DFT results

- wurtzite CdTe (space group P63mc), (10-10) surface, 7.9 Å film: PBEsol surface electron affinity χ 3.91 eV [lab value: CdTe (cubic, F-43m): surface electron affinity = 4.28 eV]
- CrI3, sheet, +3% biaxial strain in its plane: PBE electron affinity χ 4.27 eV
- CuGaSSe (space group Cc, monoclinic), (010) surface plane, 11.7 Å slab: LDA surface electron affinity χ 4.46 eV
- ordered ScSbS₁.₅Te₁.₅ (space group Cm, monoclinic), ultrathin sheet, 2-layer slab: PBE+D3(BJ) (remark: doubtful) surface electron affinity χ 4.26 eV
- rutile titanium(IV) oxide (space group P4₂/mnm, tetragonal), (100) surface plane, 6.9 Å slab: PBEsol surface electron affinity χ 5.69 eV [lab value: TiO2 (rutile, P42/mnm): surface electron affinity = 3.9 eV (approximate)]
- zinc-blende magnesium selenide (space group F4̄3m, cubic), (110) surface plane, 8.4 Å slab: r2SCAN surface electron affinity χ 3.10 eV
- stannic sulfide (SnS₂) (space group Fd3̄m, cubic), (001) surface plane, 7.8 Å slab: PBE surface electron affinity χ 4.75 eV [lab value: SnS2 (2H polytype, hexagonal layered, P-3m1): surface electron affinity = 4.16 eV (single crystal, (001) face, 300 K, IPES and XPS secondary electron cut-off)]
- BiSb₃Se₂Te₄, ultrathin sheet: HSE06@PBE (remark: doubtful) electron affinity χ 4.09 eV
- indium(II) telluride (InTe), ultrathin sheet, using the InSe cell parameters: PBEsol+D3(BJ)+SOC electron affinity χ 3.52 eV
- SSeSn, ultrathin sheet, two monolayers stacked with a 180° twist, selenium above selenium: HSEsol (remark: doubtful) electron affinity χ 5.47 eV
- tungsten(IV) sulfide (WS₂) (space group P6₃/mmc, hexagonal), ultrathin sheet, 5-layer slab: r2SCAN+rVV10 surface electron affinity χ 4.09 eV [lab value: WS2 (R3m): surface electron affinity = 3.62 eV (film, 1 layer, inverse photoemission with UPS)]
- AlBN₂ (space group P3m1, trigonal), (112̄0) surface plane, 4.3 Å slab: PBEsol surface electron affinity χ 3.14 eV
- BiSbSe₂Te, ultrathin sheet, two monolayers stacked with a 180° twist, selenium above tellurium: HSEsol (remark: doubtful) electron affinity χ 4.68 eV
- InSbSe₃, ultrathin sheet: LDA electron affinity χ 5.47 eV
- ordered W₀.₅Mo₀.₅Se₁.₅S₀.₅, ultrathin sheet: HSE03 (remark: doubtful) electron affinity χ 3.47 eV
- rhombohedral elemental antimony, (101̄1) surface plane, 3.6 Å slab: LDA surface electron affinity χ 4.57 eV